Simulation summary

Task: estimate the DFT-r2SCAN result for Pb2LaNa(2 1 1) (space group P4/mmm).
Answer: work function 3.1 eV

Task: estimate the OFR2 result for AuRu (space group P4/nmm) (lattice fixed to that of NiAu).
Answer: DOS within ~0.2 eV of EF 0.906 states/eV per atom and average electron speed at the Fermi level 3.733 10⁵ m/s

Task: estimate the DFT-r2SCAN result for HoNiGa (space group Pnma).
Answer: Ga quadrupolar coupling constant CQ (absolute value) 23.9 MHz and maximum gallium nuclear quadrupole resonance (NQR) frequency 12.0 MHz

Q: What does r2SCAN+rVV10 give for C28H24Co2N6O12 (space group P-1)?
A: The convex hull distance ΔE_hull is 178 meV/atom, the cohesion energy is 5.18 eV/atom and the crystallographic density Dx is 1.86 g/cm3.

Task: estimate the DFT-r2SCAN result for In2Sc2La3N7 (space group I4/mmm) (lattice fixed to that of Y3Sc2In2N7).
Answer: average nearest-neighbor distance ⟨dNN⟩ 2.204 Å and ⟨dNN⟩ (La site, 6-fold coordination) 2.445 Å

Q: What does r2SCAN+rVV10 and r2SCAN give for NdKTe4 (space group P4/nbm)?
A: The Froehlich coupling parameter of the electron polaron is 0.776, the polaronic binding energy of a conduction electron is 14 meV, the electron-polaron mass m_pol is 0.66 m₀, the valence-band Fröhlich constant is 0.652, the stabilisation energy of the hole polaron is 12 meV and the polaronic hole mass is 0.43 m₀.

Q: What does r2SCAN with HSE06 band edges give for N on S's site in Er3CuSnS7 (space group P63) (site 2b at 1/3 2/3 0.82, in the growth that favours it most) (remark: further charges may be stable)?
A: The E_form (EF at midgap) is 2.30 eV.

Q: What does rVV10 give for ordered BeSiP0.5Sb1.5 (space group C2)?
A: The calculated minimum vertical band gap is 0.769 eV.

Q: What does r2SCAN+rVV10 give for non-crystalline HfTaSiNbOx (Hf:Ta:Si:Nb = 37:30:27:6) (remark: a learned potential made the glass)?
A: The dens. is 6.571 g/cm3, the tensile modulus is 95.317 GPa, the mean coordination of the cations is 5.289, the avg. bond length is 1.943 Å and the E_form is -3.213 eV/atom.

Task: estimate the DFT-r2SCAN result for Tm2Cr2C3 (space group C2/m).
Answer: average Bader charge of Tm 1.67 e, average Bader charge of Cr 0.97 e and average Bader charge of C -1.76 e

Task: estimate the DFT-HSE06 result for F substituting for O in Ba3P2O8 (space group R-3m) (direct coordinates 0 0 0.33, Wyckoff symbol 6c).
Answer: (+/-) CTL above the VBM 4.76 eV and (+/-) CTL below the CBM 2.24 eV

Task: estimate the DFT-r2SCAN result for In2(CN2)3 (space group R-3c).
Answer: Froehlich coupling parameter of the electron polaron 2.40, polaronic binding energy of a conduction electron 134 meV, electron-polaron mass m_pol 1.3 m₀, valence-band Fröhlich constant 5.45, stabilisation energy of the hole polaron 320 meV and ⟨ħω_LO⟩ 55 meV

Task: estimate the r2SCAN+rVV10 result for EuRbAsS3 (space group P21/c).
Answer: rubidium electric field gradient (Vzz) 2.74 ×10²¹ V/m², EFG asymmetry parameter η at the Rb site 0.49, Rb quadrupolar coupling constant CQ (absolute value) 8.84 MHz, maximum rubidium nuclear quadrupole resonance (NQR) frequency 4.59 MHz, europium electric field gradient (Vzz) 8.60 ×10²¹ V/m² and EFG asymmetry parameter η at the Eu site 0.70

Task: estimate the DFT-r2SCAN result for RhAg2NaF6 (space group R-3).
Answer: electron effective mass in the ab plane 0.55 m₀ and c-axis electron effective mass 0.59 m₀

Task: estimate the DFT-HSE06 result for YSi2TaSe8 (space group I-4m2).
Answer: calculated electronic band gap 1.0 eV

Q: What does DFT-r2SCAN give for Nb5Ru6Sn (space group Immm)?
A: The avg. Bader vol. (Nb) is 13.3 Å3, the avg. Bader vol. (Ru) is 18.1 Å3 and the avg. Bader vol. (Sn) is 15.3 Å3.

Task: estimate the DFT-r2SCAN result for CdBe2Zr2 (space group Cmmm).
Answer: bare intraband plasma frequency ħω_p 3.54 eV, minimum Drude plasma frequency over polarization directions 2.08 eV, energy of the lowest plasmon mode 6.74 eV, solar absorptivity of the opaque material 44 %, visible transmittance T_vis at a film thickness of 10 nm 25 % and width of the hyperbolic frequency range 0.00 eV

Task: estimate the DFT-r2SCAN result for SnGaPt4Sc2 (space group Amm2).
Answer: modulus of rigidity 49.6 GPa, tensile modulus 134 GPa, Poisson ratio 0.35, crystallographic density Dx 12.5 g/cm3, bulk modulus of elasticity 144 GPa and universal elastic anisotropy (AU) 1.0

Experimentally, CeKSiS4 (P21) has a density of 3.176 g/cm³ (monoclinic, single crystal, from X-ray cell).
Q: What does r2SCAN+rVV10 give for CeKSiS4 (space group P21)?
A: The modulus of rigidity is 15.5 GPa, the tensile modulus is 38.7 GPa, the Poisson ratio is 0.25, the crystallographic density Dx is 3.16 g/cm3, the bulk modulus of elasticity is 25.1 GPa and the universal elastic anisotropy (AU) is 0.65.

Task: estimate the DFT-PBEsol result for MnPd8 (space group I4/mmm).
Answer: shear sound speed (polycrystalline) 2.359 km s⁻¹ and Debye temperature ΘD from the average sound velocity 324.2 K

When Ca3P2O8 (R-3m) is measured, the refractive index is 1.706 (at 589 nm, along c, immersion method). When Ca3P2O8 (α, P21/c) is measured, the size of the birefringence is 0.003.
Q: What does HSE06, on the structure from r2SCAN, of the electrons alone, at long wavelengths give for gamma-Ca3P2O8?
A: The HSE06 birefringence is 0.021 and the n_HSE06 is 1.711.

Q: What does DFT-r2SCAN give for cubic perovskite NiKF3 (remark: in its own antiferromagnetic order)?
A: The magnetic moment per atom is 0.0 μ_B/atom.

Q: What does OFR2 give for NbTi2CrN4 (space group Cm) (UUD spin structure)?
A: The DOS within ~0.4 eV of EF is 0.428 states/eV per atom, the degree of spin polarisation around EF is 2.98 % and the maximum local spin moment is 2.347 μB.

Q: What does r2SCAN+rVV10 give for Fm-3m KCl(100) on Fm-3m CsF(100)?
A: The work of separation is 0.354 J/m², the closest atomic contact across the interface is 2.85 Å and the dipole potential step across the interface is 1.80 eV.